First-principles data

At the r²SCAN+rVV10 level, monoclinic CaY<sub>2</sub>ScBi<sub>4</sub> in P2/m shows a volume of 31 Å³ per atom.

According to r²SCAN, cubic TaP<sub>2</sub>O<sub>7</sub> in Pa-3 has a volume of 15 Å³ per atom.

According to PBEsol, orthorhombic Ca<sub>2</sub>AuZn<sub>2</sub> in Immm has a volume of 22 Å³ per atom.

At the PET-MAD-S 1.6 (machine-learned potential) level, orthorhombic Sc<sub>2</sub>HfRu<sub>3</sub>Si<sub>3</sub> in Amm2 shows a volume of 15 Å³ per atom.

At the HSE06 level, CsCl-type PdAl (+1% [111] uniaxial strain) shows a volume of 14 Å³ per atom.

At the r²SCAN level, monoclinic Cu<sub>8</sub>Au<sub>3</sub> in C2/m shows a volume of 13 Å³ per atom.

According to MACE-MPA-0 (machine-learned potential), ZrBiSe in Immm has a volume of 25 Å³ per atom.

According to r²SCAN+rVV10, monoclinic Rb<sub>2</sub>Cu<sub>3</sub>NpF<sub>12</sub> in C2 has a volume of 15 Å³ per atom.

According to PET-OMat-S (machine-learned potential), orthorhombic Ca<sub>2</sub>PdPtGe<sub>6</sub> in Amm2 has a volume of 20 Å³ per atom.

At the r²SCAN+rVV10 level, monoclinic LiCdInSe<sub>3</sub> in P2<sub>1</sub> shows a volume of 27 Å³ per atom.

At the SCAN+rVV10 level, tetragonal silver tetrathiophosphate in I-42m (-1% (001) biaxial strain) shows a volume of 21 Å³ per atom. Experiment gives unstrained Ag3PS4 (Pmn21) a volume of 21.32 Å³/atom (diffraction).

At the rev-vdW-DF2 level, monoclinic GeSbSe in C2/m shows a volume of 28 Å³ per atom.

According to r²SCAN, cubic GdAl<sub>2</sub> in Fd-3m has a volume of 20 Å³ per atom.

According to r²SCAN, Nb3N4 in C2/m has a volume of 11 Å³ per atom.

At the HSE06 level, trigonal YIn<sub>2</sub>S<sub>3</sub> in P-3m1 shows a volume of 25 Å³ per atom.

According to r²SCAN, monoclinic Tl<sub>2</sub>PdHgF<sub>6</sub> in C2/m has a volume of 18 Å³ per atom.